DFT results

LiZn2GaSe4 (space group I-42m) was studied in PBEsol, where its electron band mass equals 0.14 m_0.
α-Cr2O3 (on the r2SCAN+U structure) was studied in PBEsol (remark: on the structure from r²SCAN+U, of the electrons alone, at long wavelengths), where its refraction index equals 3.26 and its linear birefringence equals 0.0919. In experiments on it, the refractive index is 2.551 (visible).
rhombohedral Mn3TeO6 (space group R-3, no. 148) was studied in r2SCAN+U, where its volume per atom equals 12 Å³ per atom. Experiment gives it a volume of 12.11 Å³/atom (293 K, diffraction).
Within r2SCAN, orthorhombic La3Ir2Zn3 (space group Cmcm, no. 63) is found to have an interband part of Im ε(ω) at a photon energy of 0.5 eV of 83, an interband part of Im ε(ω) at a photon energy of 0.75 eV of 47, an interband part of Im ε(ω) at a photon energy of 1 eV of 32, an interband part of Im ε(ω) at a photon energy of 1.25 eV of 26, an interband part of Im ε(ω) at a photon energy of 1.5 eV of 22 and an interband part of Im ε(ω) at a photon energy of 2 eV of 20.
Within r2SCAN, orthorhombic Mg5TiIr6 (space group Immm, no. 71) is found to have a g(EF) of 0.34 per eV per atom.
The (011) surface of Sr2HfS4 (space group P21/c) was studied in r2SCAN+rVV10, where its surface energy σ equals 0.7 J/m^2.
Within r2SCAN, tetragonal Ba2Ti5O9 (space group P4/mmm, no. 123) is found to have a ρ of 5.56 g cm⁻³, a signed distance to the hull of all other phases (positive above) of 41 meV atom⁻¹, a cohesive energy (E_coh) of 6.46 eV atom⁻¹ and a DOS(EF) of 0.24 per eV per atom.
A Cu atom occupying a Zn lattice site in ZnO was studied in HSE06, where its net spin moment at charge +1 equals 2 μ_B and its net spin moment at charge 0 equals 1 μ_B.
a-Hf0.85Sc0.15O0.77N0.77 was studied in r2SCAN+rVV10 (remark: a learned potential made the glass), where its electronic dielectric constant equals 6.07 and its ε_static equals 25.5.
wolframite-type ScTaO4 (-2.4% uniaxial strain along [010]) was studied in r2SCAN, where its calculated VBM–CBM gap equals 4.6 eV.
Within r2SCAN, orthorhombic LaNi2Ga5 (space group Immm, no. 71) is found to have an unscreened plasma energy ħω_pl of 5.0 eV, a root-mean-square Fermi velocity of 0.72 ×10⁶ m/s, a total DOS at the Fermi level (both spins) of 0.31 per eV per atom, an EPC constant λ of 0.35, a transport EPC parameter of 0.35 and a median phonon energy weighted by α_tr²F(ω)/ω of 13 meV.
C15H11ClN2O3 (space group P-1) was studied in r2SCAN+rVV10, where its hole effective mass at 13° from [110] equals 46 m_0.
the a-ZrO2/crystalline V interface, interfacial oxygen 4.5 nm⁻² was studied in r2SCAN with HSE06 band edges (remark: a learned potential made the glass; doubtful), where its Schottky barrier height for holes equals 4.089 eV.
tetragonal Ca3LaNiTi2N6 (space group I4mm, no. 107) (u: 4.5, j: 0.93, double counting: fixed, bands: pbesol, kelvin: 600) was studied in PBEsol+DMFT at 600 K with U = 4.5 eV, J = 0.93 eV and a fixed double counting, where its magnetic-ion PDOS normalized to the total DOS at the poorer DMFT gap edge (0 when the gap is absent or determined by a wide band) equals 0.00 %.
Within r2SCAN+rVV10, Ba2PdP2 (space group C2/m) is found to have a volume per atom of 26 Å³ per atom.
orthorhombic GdNiGe3 (space group Cmmm, no. 65) was studied in r2SCAN, where its Ni–Ge nearest-neighbor distance equals 2.30 Å and its Gd–Ge nearest-neighbor distance equals 3.07 Å.
Within HSE06 + spin-orbit coupling, the ZnxCd1−xSe (x = 0.3125)–Zn0.5Cd0.4375Mg0.0625Se heterointerface, strained to ZnTe (001) is found to have a CBO (second layer relative to the first layer) of 0.191 eV, a VBO (first layer relative to the second layer) of -0.00787 eV, a calculated bandgap of the first layer of 1.48 eV and a calculated bandgap of the second layer of 1.67 eV.
Ta5Ru6Pd (space group Immm) was studied in r2SCAN, where its plasma frequency equals 2.41 eV, its r.m.s. Fermi speed equals 2.63 ×10⁵ m/s, its electrical resistivity times electron MFP equals 24.3 ×10⁻¹⁶ Ω m², its minimum plasma frequency equals 2.03 eV, its largest intraband plasma frequency equals 2.96 eV and its ρλ product along the best axis equals 14.9 ×10⁻¹⁶ Ω m².
Within PBEsol, orthorhombic Co6Ni2AgAl6 (space group Fmmm, no. 69) is found to have a ρ of 6.871 g cm⁻³, a mean nearest-neighbor separation of 2.445 Å, an a-axis length of 3.925 Å, a b-axis lattice constant of 11.79 Å, a c-axis length of 15.47 Å and a mean distance between the nickel site and the 14 closest atoms of 2.714 Å.
Sc4NiRh2Zn (space group R-3m) was studied in r2SCAN, where its ρλ along the worst axis equals 11.8 ×10⁻¹⁶ Ω m².
rhombohedral Nb3V3Pt2 (space group R32, no. 155) was studied in r2SCAN, where its plasma frequency equals 2.58 eV, its r.m.s. Fermi speed equals 2.12 ×10⁵ m/s, its electrical resistivity times electron MFP equals 17.5 ×10⁻¹⁶ Ω m², its minimum plasma frequency equals 2.50 eV, its largest intraband plasma frequency equals 2.61 eV and its ρλ product along the best axis equals 16.9 ×10⁻¹⁶ Ω m².
cubic PtGaSn (space group F-43m, no. 216) was studied in r2SCAN, where its n(Sn 5s) per atom summed over filled states equals 1.3, its centre of gravity of the occupied Sn 5s states with respect to the Fermi energy equals -7.75 eV, its n(Sn 5p) per atom summed over filled states equals 2.4 and its centre of gravity of the occupied Sn 5p states with respect to the Fermi energy equals -3.94 eV.
Within r2SCAN+rVV10, ZnSnP2 (110) [I-42d] with a CuInS2 (110) [I-42d] overlayer is found to have an interfacial work of separation of 1.60 J/m^2, a shortest cross-interface distance d_min of 2.24 Å and an interface dipole Δ of 0.03 eV.
Within r2SCAN shifted to the HSE06 gap, Bi2(SO4)(TeO3)2 (space group C2/c) is found to have a n(0) of 2.03, an electronic dielectric constant of 4.13, a n at 589 nm of 2.08, a Δn (long-wavelength limit) of 0.113, a Δn at 589 nm of 0.127 and an Abbe coefficient of 29.
Within r2SCAN, orthorhombic MgScO(BO3) (space group Pmc21, no. 26) is found to have a volume per atom of 10 Å³ per atom.
Within r2SCAN, rhombohedral ScInCO (space group R-3m, no. 166) is found to have a calculated VBM–CBM gap of 0.1 eV.
Within r2SCAN+rVV10, triclinic C14H18ClNO3 (space group P-1, no. 2) is found to have a n(C 2p) per atom summed over filled states of 2.7, a centre of gravity of the occupied C 2p states with respect to the top of the valence band of -5.71 eV, a n(H 1s) per atom summed over filled states of 0.7, a centre of gravity of the occupied H 1s states with respect to the top of the valence band of -5.94 eV, a n(O 2p) per atom summed over filled states of 4.4 and a centre of gravity of the occupied O 2p states with respect to the top of the valence band of -4.90 eV.
cubic SrEuAuSb (space group F-43m, no. 216) was studied in r2SCAN+rVV10, where its Eu-site μ_spin magnitude (incl. SOC) equals 6.86 μ_B and its net spin moment μS from a spin-orbit calculation equals 6.97 μB per formula unit.
Within PET-OMat-S (machine-learned potential), hexagonal Li2Ba2AsBi (space group P-6m2, no. 187) is found to have a single-crystal elastic constant C44 of 24.11 GPa, a Hill-averaged Poisson ratio of 0.200, a speed of sound (longitudinal, polycrystalline) of 3.395 km/s, a vt (polycrystal) of 2.079 km/s and a Debye characteristic temperature from elastic data of 217.9 K.
tetragonal Sc2MgCoC (space group P4/mmm, no. 123) was studied in r2SCAN, where its Re(ε) at 633 nm equals 2.4 and its imaginary permittivity ε″ at 633 nm equals 16.
Within r2SCAN+U, Ba2Mn(AsO4)2 (space group P-1) is found to have an electron band mass of 0.48 m_0.
orthorhombic Nb4AuIn (space group Cmmm, no. 65) was studied in r2SCAN, where its ħω_p (intraband, unscreened) equals 5.09 eV, its minimum unscreened plasma energy over polarizations equals 3.90 eV, its lowest plasmon frequency equals 14.46 eV, its plasmonic FOM (−Re ε/Im ε) at 633 nm equals 0.12, its solar absorptance of an opaque sample equals 39 % and its fraction of daylight transmitted by a 10-nm-thick film equals 22 %.